First-principles data

Formula; Symmetry; Case; experimental value; Method; Remark; Result
Heusler SnMnPd2; -; -; -; r2SCAN meta-GGA; -; "interband ε2 (3 eV) 9.8; interband ε2 (5 eV) 8.3"
tetragonal ZrLaGe; I4/mmm; -; -; r2SCAN meta-GGA; -; "unscreened plasma energy of free electrons 2.98 eV; least unscreened plasma energy over polarisations 1.76 eV; lowest plasmon 14.20 eV; sunlight absorbed by an opaque piece 51 %; daylight through a 10 nm film 31 %; width of hyperbolic range 0.00 eV"
(11-20) trigonal CoMgK2H6 surface; P-3m1; 8.6 Å thick; -; PET-OMat-S (machine-learned potential); -; surface energy 0.2 J/m²
rhombohedral Y8As3PS4; R-3m; -; -; r2SCAN meta-GGA; -; "interband ε2 (3 eV) 5.6; interband ε2 (5 eV) 7.3"
monoclinic Sc6BiSe3S2; C2/m; -; -; r2SCAN meta-GGA; -; "width of hyperbolic range 0.05 eV; mean interband ε2 from 800 to 2500 nm 30"
trigonal In3Ni2; P-3m1; (11-20)-plane biaxial strain: +2%; -; BLYP; -; density of states within about 0.2 eV of the Fermi level 0.337 states/eV per atom
monoclinic Ba6Si; P21/m; -; -; r2SCAN meta-GGA; -; volume 55 Å³ per atom
orthorhombic Pd2CoSe4; Imma; -; -; r2SCAN meta-GGA; -; volume 19 Å³ per atom
orthorhombic Sn2CaBa3; Ibam; Mössbauer hyperfine parameters of 119Sn; -; r2SCAN meta-GGA; -; "isomer shift against CaSnO3 or SnO2 (Sn) 1.89 mm/s; quadrupole splitting (Sn) -0.37 mm/s; field gradient Vzz (Sn) 4.44 ×10²¹ V/m²; field gradient's asymmetry (Sn) 0.14"
monoclinic Zn4O9As2; P21/c; zinc interstitial, at the chemical potential limit most favorable to the defect; -; r²SCAN with HSE06 band edges; further charges may be stable; formation energy with Fermi level at valence band top (charge +2) -3.69 eV
tetragonal Sn2Mn4NbTa; P4/mmm; -; -; r2SCAN meta-GGA; -; formation energy -0.1 eV per atom
Cs3PdH5; P4/mbm; holes; -; r²SCAN with spin–orbit coupling; -; "Seebeck coefficient at 900 K (doping 1e+18 per cm³) 611 μV/K; Seebeck coefficient at 900 K (doping 1e+19 per cm³) 414 μV/K; Seebeck coefficient at 900 K (doping 1e+20 per cm³) 224 μV/K; Seebeck coefficient at 900 K (doping 1e+21 per cm³) 76 μV/K"
monoclinic In2CaO2; P21/c; -; -; r2SCAN meta-GGA; -; volume 18 Å³ per atom
YNiO3; Pnma; -; -; r2SCAN meta-GGA; -; computed band gap 0.0 eV
rhombohedral RhLiS2; R-3m; -; -; PET-MAD-S 1.6 (machine-learned potential); -; lowest optical phonon at the zone centre (negative if imaginary) 154.2 cm⁻¹
orthorhombic La9B3C6I5; Pmmn; -; -; r2SCAN meta-GGA; -; "nearest neighbours (B–C) 1.48 Å; nearest neighbours (La–C) 2.46 Å; nearest neighbours (La–B) 2.65 Å; nearest neighbours (La–I) 3.32 Å"
tetragonal Sn4Sc10N3; I4/mmm; -; -; r2SCAN meta-GGA; -; "unscreened plasma energy of free electrons 2.56 eV; least unscreened plasma energy over polarisations 1.58 eV; lowest plasmon 14.81 eV; sunlight absorbed by an opaque piece 54 %; daylight through a 10 nm film 34 %; width of hyperbolic range 0.00 eV"
Sr3Si2B6O16; P-1; -; -; r2SCAN meta-GGA; -; "electron mass (at 9° from [10−1]) 0.49 m_e; electron mass (at 20° from [111]) 0.56 m_e; electron mass (at 22° from [1−10]) 0.59 m_e"
Mg5PtAg4; P4/mmm; -; -; r2SCAN meta-GGA; -; volume 18 Å³ per atom
orthorhombic Au2SrSiTe4; I222; -; -; HSE06 hybrid DFT; -; computed band gap 0.5 eV
Pnma Ca3SiO(100) on P-4m2 AlGaAs2(100) [zincblende (110)]; -; -; -; r²SCAN+rVV10; -; "work of separation 1.33 J/m²; shortest distance across 2.31 Å; interface dipole -2.42 eV"
cubic CuKCs2Cl6; Fm-3m; -; -; r²SCAN+rVV10; -; "energy above hull 21 meV/atom; cohesive energy 3.13 eV/atom; density 3.30 g/cm³"
BeCdGeO4; I-4; -; -; TM; -; computed band gap 2.5 eV
tetragonal PbTl4Te3; I4/mcm; -; volume 31.96 Å³/atom (diffraction); r²SCAN+rVV10; -; volume 32 Å³ per atom
triclinic As2Se3; P-1; aluminum atom occupying an arsenic lattice site, Wyck. 2i, x/a = 0.39, y/b = 0.69, z/c = 0.67; -; r²SCAN+rVV10 with HSE06 band edges; further charges may be stable; "transition level above valence band (0/-1) 1.06 eV; transition level below conduction band (0/-1) 0.84 eV; transition level above valence band (-1/-2) 1.50 eV; transition level below conduction band (-1/-2) 0.40 eV"
tetragonal Sn4GaPd3Y2; P-4m2; -; -; r2SCAN meta-GGA; -; "mean Bader charge (Y) 1.74 e; mean Bader charge (Pd) -1.04 e; mean Bader charge (Ga) 0.01 e; mean Bader charge (Sn) -0.09 e"
4H-SiC; -; arsenic atom occupying a carbon lattice site (site 2 of 2), doped with 2.78% arsenic; -; r2SCAN meta-GGA; -; "lattice constant a 3.099 Å; lattice constant c 10.15 Å; mean distance from the doped site to its 4 nearest neighbours 2.199 Å; change in volume per atom 2.093 %"
trigonal Hf2Se3S; P-3m1; -; -; r²SCAN+rVV10; -; volume 25 Å³ per atom
tetragonal W2La2N5; P4/mmm; -; -; r2SCAN meta-GGA; -; "colour CIELAB (L*) 67; colour CIELAB (a*) -4; colour CIELAB (b*) 2; colour CIELAB (C*) 5"
hexagonal AlNb4C2; P63/mmc; -; -; r2SCAN meta-GGA; -; magnetic moment 0.0 μB per atom
(21-34) rhombohedral SrBaTeSe surface; R3m; top layer SrBaTeSe, then SrBaTeSe, from the bulk band edges; -; r²SCAN+rVV10; -; surface ionization energy 4.5 eV
monoclinic GaTlCs2Te4; C2; temperature: 300; -; Boltzmann equation in PET-MAD, on a structure that the potential relaxed and DFT didn't; -; "mean lattice thermal conductivity at 300 K by the Boltzmann equation in a learned potential 0.28 W/(m K); lattice thermal conductivity in its best direction at 300 K by the Boltzmann equation in a learned potential 0.42 W/(m K); lattice thermal conductivity in its worst direction at 300 K by the Boltzmann equation in a learned potential 0.19 W/(m K); ratio of the best direction's lattice thermal conductivity to the worst's at 300 K by the Boltzmann equation in a learned potential 2.18; mean lattice thermal conductivity with one isotope of each element at 300 K by the Boltzmann equation in a learned potential 0.28 W/(m K); mean width of the phonons, as a share of their frequency, at 300 K by the Boltzmann equation in a learned potential 5.68 %"